MnPtS4 (space group C2/m, no. 12)
functional: r2SCAN+rVV10
mean atomic volume: 18.8 Å³ per atom

Zr5Sb3O (space group P6_3/mcm, no. 193)
functional: DFT-r2SCAN
mean atomic volume: 19.6 Å³ per atom

ordered Si0.5Ge0.25Sn0.25 (space group R3m, no. 160)
functional: DFT-PBEsol
mean atomic volume: 23.9 Å³ per atom

CdN6 (space group C2, no. 5)
functional: DFT (LDA)
mean atomic volume: 12.6 Å³ per atom

elemental ruthenium
functional: GFN1-xTB (tight binding)
mean atomic volume: 14.1 Å³ per atom
experimental value: volume = 13.57 Å³/atom (diffraction)

Ag2HgGeTe4 (space group I-42m, no. 121)
functional: r2SCAN+rVV10
mean atomic volume: 31.6 Å³ per atom

Ga3NP2 (space group Imm2, no. 44), +0.8% biaxial strain in the (001) plane
functional: MACE-MPA-0+D3(BJ) (machine-learned potential)
mean atomic volume: 16.9 Å³ per atom

Cu7Cd (space group Fm-3m, no. 225), +0.75% uniaxial strain along [001]
functional: DFT-PBEsol
mean atomic volume: 12.5 Å³ per atom

HfRu2Ge (space group Fm-3m, no. 225)
functional: TM
mean atomic volume: 14.9 Å³ per atom

CaAg3 (space group Pmmn, no. 59)
functional: DFT-r2SCAN
mean atomic volume: 20.6 Å³ per atom

Tl2LaPmS4 (space group P2/m, no. 10)
functional: r2SCAN+rVV10
mean atomic volume: 28.0 Å³ per atom

Mg4GeS6 (space group Cc)
functional: DFT-r2SCAN
mean atomic volume: 22.1 Å³ per atom

YScZrO5 (space group P-1, no. 2)
functional: DFT-r2SCAN
mean atomic volume: 12.7 Å³ per atom

Cu3Pd3S8 (space group R-3m)
functional: DFT-r2SCAN
mean atomic volume: 17.3 Å³ per atom

ordered CuAlS0.5Se1.5 (space group C2, no. 5)
functional: DFT-HSE06
mean atomic volume: 21.1 Å³ per atom

CsMnRuO6 (space group P-31m, no. 162)
functional: DFT-PBEsol
mean atomic volume: 15.9 Å³ per atom

Li4Mn3NbS8 (space group R-3m, no. 166)
functional: DFT-r2SCAN
mean atomic volume: 16.9 Å³ per atom

La3Ru2Ge3 (space group C2/m, no. 12), -1% biaxial strain in the (010) plane
functional: DFT-r2SCAN
mean atomic volume: 23.3 Å³ per atom

monoclinic copper germanium sulphide, +1.5% biaxial strain in the (010) plane
functional: DFT-HSE06
mean atomic volume: 19.0 Å³ per atom

K2Ce(PO4)2 (space group I41/amd)
functional: BEEF-vdW
mean atomic volume: 16.7 Å³ per atom
experimental value: volume = 15.86 Å³/atom (diffraction)

RaSiH6 (space group R-3m)
functional: DFT-r2SCAN
mean atomic volume: 12.0 Å³ per atom

cubic indium sesquioxide, +1.2% biaxial strain in the (001) plane
functional: DFT-PBEsol
mean atomic volume: 13.3 Å³ per atom
experimental value: unstrained In2O3 (Ia-3): volume = 12.94 Å³/atom (diffraction)

SrPtZn4 (space group P-6m2)
functional: DFT-r2SCAN
mean atomic volume: 18.3 Å³ per atom

Sr8Bi6PaSbO24 (space group P-1, no. 2)
functional: DFT-HSE06
mean atomic volume: 15.4 Å³ per atom